Within r²SCAN, chalcopyrite copper indium sulfide (I-42d, no. 122) (remark: without LO-TO splitting) is found to have a highest zone-center phonon of 320 cm⁻¹. When it is measured, the highest zone-centre phonon is 328 cm⁻¹ (infrared spectroscopy). Within HSE, As5F3 (P-3, no. 147) is found to have a calculated band gap of 2.20 eV. P-type carriers in WHfMgO6 (P42nm, no. 102) was studied in r2SCAN+SOC, where its Seebeck coefficient at 900 K (doping 1e+18 per cm³) equals 727 μV/K, its Seebeck coefficient at 900 K (doping 1e+19 per cm³) equals 529 μV/K, its Seebeck coefficient at 900 K (doping 1e+20 per cm³) equals 332 μV/K and its Seebeck coefficient at 900 K (doping 1e+21 per cm³) equals 149 μV/K. Al6PAs5 (C222, no. 21) (-0.75% biaxial strain in the (001) plane) was studied in GGA-PBEsol, where its volume equals 22.3 Å³ per atom. Within r²SCAN, Pt5RhTi2 (Pbam, no. 55) is found to have a formation energy of -0.92 eV per atom. Within HISS, a (0 1 0)-oriented GaIn4PAs4 surface (Cm, no. 8) (4.2 Å film) is found to have a surface ionization energy of 5.83 eV. Ti4Fe2Ba2O13 (C2/m, no. 12) (at 600 K) was studied in r2SCAN+U, where its median free path (heat carriers) equals 11 nm, its median speed (heat carriers) equals 3.1 km/s and its median lifetime (heat carriers) equals 3.5 ps. Cd3MgS2Te2 (Cm, no. 8) was studied in HSE, where its calculated band gap equals 1.72 eV. BiSnAu2 (Pmmn, no. 59) was studied in r²SCAN, where its volume equals 24.3 Å³ per atom. Within HSE06+D3(BJ), a two-dimensional (2D) nanosheet of ThOI2 (R3m, no. 160) (2 layers) is found to have a surface ionization energy of 6.38 eV. BiMn7O12 (Cm) was studied in r2SCAN+U, where its magnetisation equals 1.55 T and its spin polarisation at Fermi level equals 100 %. Within r2SCAN+U, VMgP2O7 (P-1, no. 2) is found to have a field gradient Vzz (Mg) of 1.24 ×10²¹ V/m², a field gradient's asymmetry (Mg) of 0.39, a quadrupole coupling size (Mg) of 5.96 MHz, a highest NQR line (Mg) of 1.74 MHz, a field gradient Vzz (V) of 2.94 ×10²¹ V/m² and a field gradient's asymmetry (V) of 0.25. Within HSE06+SOC, the MgS1−xTex (x = 0.4375)/Hg0.1875Zn0.8125Se0.875Te0.125 interface, pseudomorphic on InP(110) is found to have an electron barrier from the first layer into the second of -1.163 eV, a hole barrier from the first layer into the second of -0.280 eV, a calculated first layer's gap of 2.817 eV and a calculated second layer's gap of 1.375 eV. Within r2SCAN+rVV10, Cu2MnGeTe4 (I-42m) is found to have a mean Bader charge (Cu) of 0.21 e, a mean Bader charge (Mn) of 0.94 e, a mean Bader charge (Ge) of 0.43 e and a mean Bader charge (Te) of -0.44 e. Within r²SCAN, MgBeSe2 (I-42d) is found to have a rms displacement along one axis at 0 K (Mg) of 0.059 Å, a rms displacement along one axis at 0 K (Be) of 0.070 Å and a rms displacement along one axis at 0 K (Se) of 0.042 Å. AgKF2 (Pmma, no. 51) was studied in HSE (remark: doubtful: the cell and its end members may not have kept one structure), where its energy of mixing from AgF and KF in the P63/mmc structure equals 24.05 meV/atom. W3Te4Se2 (P3m1, no. 156) was studied in HSE, where its electronic permittivity equals 12.5, its refractive index equals 3.54, its birefringence equals 1.478, its reflectance below the gap equals 0.313 and its electronic polarisability equals 42.0 Å³ per formula unit. CaFeVP4O14 (P1, no. 1) was studied in r2SCAN+U, where its Curie Weiss temperature equals -10 K. CdI2-type germanium diiodide was studied in BEEF-vdW, where its lattice constant a equals 4.355 Å and its lattice constant c equals 7.399 Å. Measurements on it find a = 4.249 Å (CdI2 type). Within r2SCAN+rVV10, Hf2ReAg (P4/mmm) is found to have a calculated band gap of 0.00 eV. a (20-21)-oriented Ca2BaP2 surface (P-3m1, no. 164) was studied in r²SCAN, where its surface energy equals 0.65 J/m². Within HISS, CuYBaS3 (Cmcm, no. 63) is found to have a calculated smallest direct gap of 2.819 eV. Within r²SCAN, Nd2Ni2In (P4/mbm) is found to have a states at the Fermi level per eV per atom of its element (Nd 5d) of 0.62, a states at the Fermi level per eV per atom of its element (Ni 3d) of 0.44, a states at the Fermi level per eV per atom of its element (In 5s) of 0.044 and a states at the Fermi level per eV per atom of its element (In 5p) of 0.61. Fr2NiF5 (P4/mmm) was studied in r2SCAN+U, where its electron mass (in the ab plane) equals 13 m_e.